Computed values

compound & space group & system & method & remark & room-temperature resistivity [micro-ohm cm] & measured \\
\hline
tetragonal CaRhGeH & P4/nmm & - & r²SCAN & - & 21 & - \\
bcc tantalum & - & - & r²SCAN & - & 14 & resistivity = 13.5 μΩ cm (body-centered cubic, 293 K) \\
alpha-tungsten carbide & - & (0001) plane strained biaxially by +2% & r²SCAN & - & 15 & unstrained WC (hexagonal, P-6m2): resistivity = 20 μΩ cm (293 K) \\
body-centered cubic rubidium & - & (001) plane strained biaxially by -0.8% & r²SCAN & doubtful: the k-mesh, or the interpolation on it, may be too coarse & 5 & unstrained Rb (bcc, Im-3m): resistivity = 12.5 μΩ cm (293.15 K) \\
rhombohedral ordered Hf0.5Ti0.5N & R3m & - & r²SCAN & - & 29 & - \\
cubic Mg2RhPd & Fm-3m & - & PBEsol & - & 4 & - \\
hexagonal zirconium monophosphide & P63/mmc & - & PBEsol & - & 25 & - \\
rhombohedral Ti2CN & R-3m & - & PBEsol & - & 12 & - \\
Mo3Ag & Pm-3m & - & PBEsol & - & 12 & - \\
In & I4/mmm & +1.2% uniaxial strain along [100] & PBEsol & - & 8 & unstrained In (body-centred tetragonal, I4/mmm): resistivity = 8.37 μΩ cm (293 K) \\
rhombohedral yttrium disilicide (YSi2) & R-3m & - & PBEsol & - & 15 & YSi2 (phase not stated): resistivity = 69 μΩ cm (298 K) \\
β-LiAl & Fd-3m & -1% uniaxial strain along [110] & r²SCAN & doubtful: the k-mesh, or the interpolation on it, may be too coarse & 37 & unstrained LiAl (Fd-3m): resistivity = 27 μΩ cm (295 K) \\